DFT results

Sr2Ni(SeO3)2Cl2 in P21/c by r2SCAN+U → electron mass parallel to the b-axis 48 m_0
RbLiInBr<sub>3</sub> in P2<sub>1</sub>/m, no. 11 by r2SCAN+rVV10 → conduction-band effective mass along the bc-plane normal 0.80 m_0, electron mass parallel to the b-axis 1.1 m_0, electron effective mass along c 4.4 m_0
YPSe<sub>2</sub>S<sub>2</sub> in P-1, no. 2 by r2SCAN+rVV10 → electron effective mass along an axis tilted 16 degrees from [110] 0.57 m_0, electron effective mass along an axis tilted 16 degrees from [1−10] 0.68 m_0, electron effective mass in a direction tilted 14 degrees from the c axis 5.3 m_0
C<sub>10</sub>H<sub>10</sub>BrClN<sub>2</sub>OS in P-1, no. 2 by r2SCAN+rVV10 → effective electron mass at 27° to the a direction 1.2 m_0, electron effective mass along an axis tilted 11 degrees from [1−10] 4.0 m_0, m<sub>e</sub>* (12° from c*) 5.2 m_0
RbNaCd<sub>3</sub>O<sub>4</sub> in Cm, no. 8 by DFT (r2SCAN) → electron mass parallel to the b-axis 0.23 m_0, electron effective mass along an axis tilted 20 degrees from [101] 0.24 m_0, electron effective mass in a direction tilted 20 degrees from the c axis 0.33 m_0
Ag<sub>3</sub>SnCl<sub>7</sub> in Cm, no. 8 by r2SCAN+rVV10 → electron mass parallel to the b-axis 0.39 m_0, electron effective mass along an axis tilted 5 degrees from [10−1] 0.51 m_0, electron effective mass along an axis tilted 12 degrees from [101] 0.73 m_0
copper selenite (CuSeO<sub>3</sub>) in P2<sub>1</sub>/m, no. 11 by r2SCAN+rVV10 → electron effective mass along the a axis 1.6 m_0, electron mass parallel to the b-axis 4.4 m_0
SbXe2F9 in Cc by r2SCAN+rVV10 → m<sub>e</sub>* (18° from c*) 1.2 m_0, electron mass parallel to the b-axis 2.3 m_0, effective electron mass at 18° to the a direction 5.6 m_0
Sr<sub>5</sub>Cr<sub>3</sub>O<sub>12</sub>Cl in P6<sub>3</sub>, no. 173 by r2SCAN+U → electron eff. mass (ab plane) 6.7 m_0, electron effective mass along c 8.5 m_0
K<sub>3</sub>CrO<sub>3</sub>F<sub>3</sub> in R3, no. 146 by DFT (r2SCAN) → electron eff. mass (ab plane) 6.2 m_0, electron effective mass along c 5.4 m_0
BaYCuSeS2 in Cmcm by DFT (r2SCAN) → electron effective mass along the a axis 0.37 m_0, electron effective mass along c 1.0 m_0, electron mass parallel to the b-axis 1.1 m_0
C<sub>13</sub>H<sub>19</sub>NO<sub>4</sub> in P2<sub>1</sub>, no. 4 by r2SCAN+rVV10 → electron mass parallel to the b-axis 4.1 m_0, effective mass of conduction electrons along a direction inclined 15° to the reciprocal lattice vector a* 38 m_0
Li<sub>3</sub>GaSiO<sub>5</sub> in Pna2<sub>1</sub>, no. 33 by DFT (r2SCAN) → electron effective mass along the a axis 0.53 m_0, electron effective mass along c 0.54 m_0, electron mass parallel to the b-axis 0.74 m_0
CuNpSe<sub>2</sub> in P2<sub>1</sub>/c, no. 14 by DFT (r2SCAN) → m<sub>e</sub>* along [101] 0.30 m_0, electron mass parallel to the b-axis 0.36 m_0, electron effective mass along an axis tilted 5 degrees from [10−1] 1.2 m_0
thallium(I) trithiocarbonate (Tl<sub>2</sub>CS<sub>3</sub>) in C2/c, no. 15 by r2SCAN+rVV10 → effective mass of conduction electrons along a direction inclined 5° to the reciprocal lattice vector a* 0.64 m_0, electron mass parallel to the b-axis 0.74 m_0, electron effective mass in a direction tilted 5 degrees from the c axis 1.1 m_0
Zn<sub>2</sub>InGaO<sub>5</sub> in P6<sub>3</sub>/mmc, no. 194 by DFT (r2SCAN) → electron eff. mass (ab plane) 0.24 m_0, electron effective mass along c 0.23 m_0 [expt.: electron mass 0.2 m_e (Seebeck coefficient against carrier density)]
Na<sub>2</sub>CaPbCl<sub>8</sub> in P2/m, no. 10 by r2SCAN+rVV10 → electron effective mass along an axis tilted 2 degrees from [101] 0.85 m_0, electron mass parallel to the b-axis 1.4 m_0, m<sub>e</sub>* along [10−1] 2.0 m_0
LiBeN in P21/c by DFT (r2SCAN) → electron effective mass in a direction tilted 4 degrees from the c axis 0.40 m_0, effective mass of conduction electrons along a direction inclined 4° to the reciprocal lattice vector a* 0.68 m_0, electron mass parallel to the b-axis 0.85 m_0
CsIn<sub>4</sub>Br<sub>5</sub> in I4/mmm, no. 139 by r2SCAN+rVV10 → electron eff. mass (ab plane) 0.35 m_0, electron effective mass along c 6.8 m_0
K<sub>4</sub>Er<sub>3</sub>TmTe<sub>8</sub> in R-3m, no. 166 by r2SCAN+rVV10 → electron eff. mass (ab plane) 0.41 m_0, electron effective mass along c 0.75 m_0
Tl<sub>2</sub>CrHf<sub>2</sub>S<sub>6</sub> in C2/m, no. 12 by DFT (r2SCAN) → electron mass parallel to the b-axis 0.53 m_0, electron effective mass along the a axis 2.2 m_0, m<sub>e</sub>* (⊥ ab) 3.5 m_0
KAu<sub>3</sub>S<sub>2</sub> in P-3m1, no. 164 by r2SCAN+rVV10 → electron eff. mass (ab plane) 0.33 m_0, electron effective mass along c 1.1 m_0
Mg2Si5N8 in Cc by DFT (r2SCAN) → electron mass parallel to the b-axis 0.43 m_0, electron effective mass in a direction tilted 31 degrees from the c axis 0.43 m_0, effective mass of conduction electrons along a direction inclined 31° to the reciprocal lattice vector a* 0.48 m_0
TiLiRb₂Br₆ in C2/m by r2SCAN+U+rVV10 → electron mass parallel to the b-axis 2.6 m_0, m<sub>e</sub>* (8° from c*) 4.8 m_0, effective electron mass at 8° to the a direction 6.7 m_0